According to r2SCAN, Ni2FeGe [P4/mmm, No. 123] has a width of hyperbolic range of 0.00 eV and a mean interband ε2 from 800 to 2500 nm of 50.
According to PET-MAD-S 1.6 (machine-learned potential), ordered Cd0.2Hg0.6Zn0.2S [Imm2, No. 44] (at 2 GPa) has a lowest optical phonon at the zone centre (negative if imaginary) of 15.12 cm⁻¹.
According to r2SCAN, La8AuGa2 [C2/m, No. 12] has a plasma frequency of 2.12 eV, a rms Fermi velocity of 2.50 ×10⁵ m/s, a resistivity times mean free path of 29.4 ×10⁻¹⁶ Ω m², a lowest plasma frequency of 1.72 eV, a highest plasma frequency of 2.32 eV and a resistivity times mean free path along best axis of 25.6 ×10⁻¹⁶ Ω m².
According to r2SCAN, WFeSi [F-43m, No. 216] (at 600 K) has a lattice thermal conductivity of 18 W/(m K), an isotopically pure lattice thermal conductivity of 18 W/(m K), a lattice thermal conductivity in 100 nm grains of 10 W/(m K), a lattice thermal diffusivity of 6.2 mm²/s, an isochoric heat capacity of 2.85 MJ/(m³ K) and a heat capacity weighted anharmonic linewidth percent of frequency of 0.69.
At the r²SCAN+rVV10 level, Cs2AgHgCl6 [I4/mmm, No. 139] shows a field gradient Vzz (Cs) of -0.63 ×10²¹ V/m², a field gradient's asymmetry (Cs) of 0.00, a quadrupole coupling size (Cs) of 0.052 MHz, a highest NQR line (Cs) of 0.011 MHz and a field gradient's asymmetry (Ag) of 0.02.
According to r²SCAN+rVV10, C8H12FeK2N12 [R-3] has an energy above hull of 56 meV/atom, a cohesive energy of 4.63 eV/atom and a density of 1.65 g/cm³.
At the r2SCAN level, Pd8Sn2As [P4/mmm, No. 123] shows a calculated band gap with spin-orbit coupling of 0.00 eV.
At the r2SCAN level, the (1 0 1) surface plane of Cu5S4 [I-42m, No. 121] shows a work function of 6.0 eV.
According to r²SCAN+U, Sr2NiO3F [I4mm, No. 107] has a wavelength (dip in reflectance) of 650 nm and a reflectance (dip in reflectance) of 8 %.
According to r²SCAN+rVV10, amorphous Si0.79Al0.16B0.05O1.895 (remark: a learned potential made the glass) has a density of 2.243 g/cm³, a Young's modulus of 69.553 GPa, a mean coordination of the cations of 3.971, a mean bond length of 1.632 Å and a formation energy of -2.958 eV/atom.
At the r²SCAN+rVV10 level, CuS(0001) deposited on Ca3VN3(010) shows a shortest distance across of 2.73 Å and an interface dipole of 3.20 eV.
According to HSE06, K2CeBiSe4 [P2/m, No. 10] has a calculated least direct gap of 2.52 eV.
At the r2SCAN level, Cd2MnS3 [Cm, No. 8] shows an electron effective mass of 0.25 m_e.
At the r2SCAN level, CrRh5Pt2 [I4/mmm, No. 139] shows a permittivity at 633 nm (ε1) of -27 and a permittivity at 633 nm (ε2) of 36.
According to r2SCAN, Zr4SiAs [P4/mcc, No. 124] has an electrons per atom (filled shells, Zr 4d) of 3.1, a band centre from the Fermi level (filled shells, Zr 4d) of -1.76 eV, an electrons per atom (filled shells, Si 3p) of 3.0, a band centre from the Fermi level (filled shells, Si 3p) of -3.12 eV, an electrons per atom (filled shells, As 4s) of 1.5 and a band centre from the Fermi level (filled shells, As 4s) of -12.13 eV.
According to r2SCAN, K3ScGe2O7 [P63/mmc, No. 194] has a distance to the next valence band of 0.00 eV.
According to rVV10, RnF3 [P21/c, No. 14] has a volume of 19 Å³/atom.
At the HSE06 with spin–orbit coupling level, p-type carriers in Ba2MgBiSb [Cmc21, No. 36] shows a Seebeck coefficient at 900 K (doping 1e+18 per cm³) of 457 μV/K, a Seebeck coefficient at 900 K (doping 1e+19 per cm³) of 388 μV/K, a Seebeck coefficient at 900 K (doping 1e+20 per cm³) of 205 μV/K and a Seebeck coefficient at 900 K (doping 1e+21 per cm³) of 62 μV/K.
At the r2SCAN level, RbEuPO4 [Pnma, No. 62] shows a volume of 15 Å³/atom. In the lab, RbEuPO4 (Pnma) shows a volume of 14.75 Å³/atom (diffraction).
At the r2SCAN level, CsNiPu2S4 [Cmcm, No. 63] shows a calculated band gap of 0.0 eV.
At the r2SCAN level, the (01-12) surface of Pd8BrF15 [R3] (remark: may be polar) shows a surface energy of 0.6 J/m2.
According to r2SCAN, PtAg3 [P63/mmc] has a formation energy of 0.0 eV/atom.
According to r²SCAN+rVV10, CeS3 [Cmcm, No. 63] has an energy above hull of 6 meV/atom, a cohesive energy of 4.95 eV/atom and a density of 3.94 g/cm³.
According to PET-MAD-S 1.6 (machine-learned potential), HfZr3Ti3In [P3m1, No. 156] has a formation energy of -0.1 eV/atom.
According to SCAN, cubic TaC has a formation energy of -0.6 eV/atom. In the lab, it shows a formation enthalpy of -144.1 kJ/mol (compiled thermochemical value).
At the r2SCAN level, LaYNi2 [Amm2, No. 38] shows an electrons per atom (filled shells, Ni 3d) of 8.9 and a band centre from the Fermi level (filled shells, Ni 3d) of -1.79 eV.
At the HSE06 level, MgTiIrGa [F-43m, No. 216] shows a calculated band gap of 0.0 eV.
According to r2SCAN, the (11-20) surface plane of CsClF6 [R-3m, No. 166] (14.3 Å film) has a mean distance to the nearest neighbour of 1.964 Å, a distance between the film's outermost nuclei of 14.16 Å and a shortest distance between two atoms of 1.760 Å.
According to r2SCAN, Ba3Au2 [R-3c] has an interband ε2 (3 eV) of 1.1 and an interband ε2 (5 eV) of 4.3.
At the r²SCAN+rVV10 level, the (11-20) surface of Ni2CuIn2 [P3m1] (6.3 Å film) shows a surface energy of 1.4 J/m2.
According to r²SCAN+rVV10, ordered W0.5Mo0.5Se0.5S1.5 [P3m1, No. 156] (at 600 K) has a frequency below which heat is carried (50%) of 99 cm-1 and a frequency below which heat is carried (90%) of 145 cm-1.
According to r²SCAN+rVV10, SrCeAs2 [P63/mmc, No. 194] has an electron effective mass of 27.00 m_e.